Simulation summary

W8Al3C (space group P422, No. 89) by PBEsol (remark: without LO-TO splitting) -> highest Γ-point phonon frequency 577 1/cm
RbKNaAs (space group P63mc, No. 186) by LDA (remark: without LO-TO splitting) -> highest Γ-point phonon frequency 168 1/cm
Y3RhAl3Sn2 (space group P-62m) by MACE-MPA-0 (machine-learned potential) (remark: without LO-TO splitting) -> highest Γ-point phonon frequency 308 1/cm
Ti2TaAl9 (space group Fmmm, No. 69) by PBEsol (remark: without LO-TO splitting) -> highest Γ-point phonon frequency 379 1/cm
InGa3AsSb3 (space group P3m1) by PBEsol (remark: without LO-TO splitting) -> highest Γ-point phonon frequency 241 1/cm
O3-LiCoO2 by rVV10 (remark: without LO-TO splitting) -> highest Γ-point phonon frequency 564 1/cm [experiment: highest zone-centre phonon 595 cm⁻¹ (rhombohedral layered, Raman spectroscopy)]
ReCo2Si (space group Fm-3m, No. 225) by PBEsol (remark: without LO-TO splitting) -> highest Γ-point phonon frequency 266 1/cm
Y3InO6 (space group Cmc21, No. 36) by r2SCAN (remark: without LO-TO splitting) -> highest Γ-point phonon frequency 617 1/cm
Si3Sn (space group C2/m, No. 12) by PET-MAD-S 1.6 (machine-learned potential) (remark: without LO-TO splitting) -> highest Γ-point phonon frequency 473 1/cm
MoNi2Al (space group P4/mmm, No. 123) by r2SCAN (remark: without LO-TO splitting) -> highest Γ-point phonon frequency 336 1/cm
SrCaAuAl (space group Amm2) by PBEsol (remark: without LO-TO splitting) -> highest Γ-point phonon frequency 261 1/cm
Bi2ScInO6 (space group R3) by r2SCAN (remark: without LO-TO splitting) -> highest Γ-point phonon frequency 645 1/cm
FeH2P2O7 (space group C2/c, No. 15) by r2SCAN+U (remark: without LO-TO splitting) -> highest Γ-point phonon frequency 2802 1/cm
NbPt (space group Amm2), +1% uniaxial strain along [001] by PBEsol (remark: without LO-TO splitting) -> highest Γ-point phonon frequency 219 1/cm
brownmillerite Sr2In2O5, +1.2% biaxial strain in the (100) plane by PBEsol (remark: without LO-TO splitting) -> highest Γ-point phonon frequency 637 1/cm
Zn4SSeTe2 (space group Amm2, No. 38) by r2SCAN (remark: without LO-TO splitting) -> highest Γ-point phonon frequency 264 1/cm
TlScCdF6 (space group P312, No. 149) by PET-MAD-S 1.6 (machine-learned potential) (remark: without LO-TO splitting) -> highest Γ-point phonon frequency 482 1/cm
YWN3 (space group R3c) by r2SCAN (remark: without LO-TO splitting) -> highest Γ-point phonon frequency 984 1/cm
SrRu2O8 (space group R-3, No. 148) by r2SCAN (remark: without LO-TO splitting) -> highest Γ-point phonon frequency 921 1/cm
FeW3(PO4)6 (space group P1) by r2SCAN+U (remark: without LO-TO splitting) -> highest Γ-point phonon frequency 1288 1/cm
SrSn2F11 (space group Cmmm, No. 65) by r2SCAN (remark: has imaginary modes; without LO-TO splitting) -> highest Γ-point phonon frequency 614 1/cm
AgZn3(CO3)4 (space group C2) by r2SCAN (remark: without LO-TO splitting) -> highest Γ-point phonon frequency 1508 1/cm
BaCuAs (space group P-6m2, No. 187) by r2SCAN (remark: without LO-TO splitting) -> highest Γ-point phonon frequency 176 1/cm
Zn3Si5 (space group R-3m) by PBEsol (remark: without LO-TO splitting) -> highest Γ-point phonon frequency 311 1/cm
BiO(IO3) (space group Pca21, No. 29) by r2SCAN+rVV10 (remark: without LO-TO splitting) -> highest Γ-point phonon frequency 780 1/cm
Ba3CaTe4 (space group P4/mmm, No. 123) by PBEsol (remark: without LO-TO splitting) -> highest Γ-point phonon frequency 156 1/cm
alpha-Bi2Te3 by HSE06+D3(BJ) (remark: without LO-TO splitting) -> highest Γ-point phonon frequency 153 1/cm [experiment: highest zone-centre phonon 134 cm⁻¹ (single crystal, 298 K, A1g Raman mode, bulk, Raman spectroscopy)]
Lu2Cu(SO4)2(TeO3)2 (space group P-1, No. 2) by r2SCAN (remark: without LO-TO splitting) -> highest Γ-point phonon frequency 1178 1/cm
KLiBe2P2 (space group P-3m1, No. 164) by PBEsol (remark: without LO-TO splitting) -> highest Γ-point phonon frequency 647 1/cm
Nb3Si(PO4)6 (space group R3, No. 146) by PBEsol+U (remark: has imaginary modes; without LO-TO splitting) -> highest Γ-point phonon frequency 1283 1/cm
Ga3N2P (space group P31m, No. 157) by PBEsol (remark: without LO-TO splitting) -> highest Γ-point phonon frequency 627 1/cm
Al4Te3SeAt4 (space group P1, No. 1), at 2 GPa by HSE06+D3 (remark: without LO-TO splitting) -> highest Γ-point phonon frequency 404 1/cm